Calculated properties

According to a learned potential, amorphous Sb10Si9Te81 has a ρ_mass of 5.504 g/cc, an atomic number density of 28.076 atoms/nm³ and a ⟨r⟩ of 2.682.
According to r²SCAN, the (010) surface of La3IrO6 [P21/c] has a surface energy σ of 1.08 J m⁻².
According to r²SCAN, MgCo2Sn2 [Pmmn] (remark: metallic, and in good metals electrons carry most of the heat) has a ratio of bulk to shear moduli (K/G) of 1.45, a compressional wave velocity of 4.62 km/s, a shear wave velocity of 2.77 km/s, a mean sound velocity v_m of 3.07 km/s, a T_D of 353 K and a minimal lattice thermal conductivity (k_min) of 0.85 W/m·K.
According to r²SCAN, Mg₂TiZn₆ [P6/mmm, hexagonal] has a Bader partial charge averaged over Mg sites of 1.57 e, a Bader partial charge averaged over Ti sites of 1.17 e and a Bader partial charge averaged over Zn sites of -0.72 e.
At the r²SCAN+rVV10 level, C₁₀H₁₆BrCuN₄S₂ [C2/c, monoclinic] shows an energy above the hull (EAH) of 185 meV/atom, a cohesive energy of the solid of 4.39 eV/atom and a mass per unit volume of 1.80 g/cc.
At the r²SCAN+rVV10 shifted to the HSE06 gap level, KTbTe4 [P4/nbm] shows a n_∞ of 3.07, an electronic part of the relative permittivity (ε_el) of 9.44, a refractive index n (λ = 589 nm) of 4.28, a Δn (long-wavelength limit) of 0.933, a refractive-index anisotropy at 589 nm of 2.305 and an optical absorption edge at 1 μm⁻¹ (direct transitions only) of 1.88 eV.
At the r²SCAN+rVV10 level, amorphous Hf68Al32 oxynitride with 15% N (remark: a learned potential made the glass) shows a mass density ρ_m of 8.019 g/cc, a modulus of elasticity in tension of 157.521 GPa, a mean coordination of the cations of 5.649, an average bond distance of 2.041 angstrom and a formation energy of -3.241 eV/atom.
At the HSE06 with spin–orbit coupling level, Cu₂MgRh₄S₈ [R3̄m, rhombohedral] shows an a-axis electrical conductivity per relaxation time σ/τ of the undoped material at 600 K of 0.0017 ×10¹⁸ per Ω m s, an a-axis electrical conductivity per relaxation time σ/τ of the undoped material at 900 K of 0.063 ×10¹⁸ per Ω m s, an intrinsic c-axis conductivity normalised by the relaxation time τ at 600 K of 0.0022 ×10¹⁸ per Ω m s and an intrinsic c-axis conductivity normalised by the relaxation time τ at 900 K of 0.083 ×10¹⁸ per Ω m s.
At the r²SCAN with spin–orbit coupling level, CsYVBr6 [P312] shows a magnetic anisotropy constant K of 0.0010 MJ/m³, a MAE of 0.0022 meV per magnetic atom and a spin-only saturation magnetization μ₀M_s of 0.10 T.
At the r²SCAN+rVV10 with HSE06 band edges level, Va_Tl in TlDySe₂ [R3̄m, rhombohedral] (remark: 4f levels left out) shows a (0/-1) thermodynamic transition level above the valence band edge of 0.01 eV and a (0/-1) thermodynamic transition level below the conduction band edge of 1.69 eV.
At the r²SCAN level, Ti₆AuSb₂ [P6̄2m, hexagonal] shows a Ti 3d orbital occupancy per atom of 3.0, a DOS-weighted average of E − E_F over occupied Ti 3d states of -1.39 eV, an Au 5d orbital occupancy per atom of 9.3, a DOS-weighted average of E − E_F over occupied Au 5d states of -5.98 eV, a Sb 5s orbital occupancy per atom of 1.5 and a DOS-weighted average of E − E_F over occupied Sb 5s states of -10.46 eV.
At the r²SCAN level, Cr₄SnS₈ [F4̄3m, cubic] shows an average vibrational frequency of the chromium atoms of 229 cm-1, an average vibrational frequency of the tin atoms of 146 cm-1 and an average vibrational frequency of the sulfur atoms of 264 cm-1.
At the r²SCAN level, HfZrZn₂Ga₂ [P3̄m1, trigonal] shows a Ga 4s orbital occupancy per atom of 1.2, a DOS-weighted average of E − E_F over occupied Ga 4s states of -7.38 eV, a Ga 4p orbital occupancy per atom of 2.9 and a DOS-weighted average of E − E_F over occupied Ga 4p states of -3.12 eV.
When Re2Al (I4/mmm) is measured, a = 2.98, c = 9.58 Å (powder). According to HSE06+D3, Re₂Al [I4/mmm, tetragonal] has a cell length a of 2.958 angstrom and a unit-cell parameter c of 9.356 angstrom.
At the r²SCAN+rVV10 level, amorphous Si52N34H14 at 2.393 g/cm³ (remark: a learned potential made the glass) shows a harmonic specific heat at 100 K of 0.223 J/(g K), a harmonic specific heat at 150 K of 0.388 J/(g K), a harmonic specific heat at 200 K of 0.533 J/(g K), a harmonic specific heat at 250 K of 0.655 J/(g K), a harmonic specific heat at 300 K of 0.754 J/(g K) and a harmonic specific heat at 400 K of 0.899 J/(g K).
At the r²SCAN+rVV10 level, Th₂In(111) [I4/mcm, tetragonal] shows an electron work function of 3.54 eV.
At the PBEsol level, InGaAsSb [P21/m] (remark: without LO-TO splitting) shows a highest Γ-point phonon frequency of 200 cm-1.
At the r²SCAN+U level, NiSi(BO₃)₂ [R3̄, rhombohedral] shows a shear elastic modulus of 126 GPa, a modulus of elasticity in tension of 314 GPa, a Poisson ratio (ν) of 0.25, a mass per unit volume of 4.20 g/cc, a bulk modulus of 197 GPa and an A_U of 0.96.
According to HSE06, C₈H₅NO₂ [P1̄, triclinic] has a computed bandgap energy of 3.09 eV.
At the PBEsol level, MnCoF6 [R-3] shows a magnetization M of 0.00 μB/atom.
At the r²SCAN level, Er₃TlS(111) [Pnma, orthorhombic] shows a surface energy σ of 1.16 J m⁻².
According to r²SCAN, Mg2V2O7 [C2/m] has a one-dimensional r.m.s. amplitude of vibration of magnesium atoms at 298 K of 0.089 angstrom, a one-dimensional r.m.s. amplitude of vibration of vanadium atoms at 298 K of 0.094 angstrom and a one-dimensional r.m.s. amplitude of vibration of oxygen atoms at 298 K of 0.116 angstrom.
According to r²SCAN, Hf₂BBi [P6₃/mmc, hexagonal] has a g(E_F) of 0.47 per eV per atom.
At the HSE06 level, the (101) surface of Ru3ZnSi2 [P4/mmm] (11.1 Å film) shows a computed bandgap energy of 0.00 eV.